DFT results

GaAl2PAs2 (space group I-4m2, No. 119); GFN1-xTB (tight binding); mean atomic volume: 22.2 Å³ per atom
ZrHf3N4 (space group Pm-3m, No. 221); PW91; mean atomic volume: 11.8 Å³ per atom
C15 ZrMo2 (space group Fd-3m, No. 227); WC; mean atomic volume: 17.9 Å³ per atom [lab value: volume = 18.15 Å³/atom (diffraction)]
AuCuAl2 (space group P2/m); PET-OMAD-S (machine-learned potential); mean atomic volume: 14.8 Å³ per atom